Measured properties

formula & method & cell volume V [Å³] \\
\hline
Be3Al2Si6O18 (beryl, P6/mcc, Z = 2) & experiment & 675.3 \\
Li2B4O7 (tetragonal, I41cd, 104 atoms per cell) & experiment & 920.1 \\
FeC6O8N14H20 (P-1, 49 atoms per cell, 120 K, diffraction) & experiment & 471.2 \\
HoMo6S8 (rhombohedral, R-3, Z = 3, hexagonal axes) & experiment & 804 \\
Ag2HC5O4 (P21/c, 48 atoms per cell, 296 K, diffraction) & experiment & 574.1 \\
SmH18I3O9 (Pmmn, Z = 2, diffraction) & experiment & 814.2 \\
BaCdSe2O6 (Pnma, Z = 4, 273 K, diffraction) & experiment & 643.9 \\
NiCo2O4 (spinel, Fd-3m, 56 atoms per cell) & experiment & 533.4 \\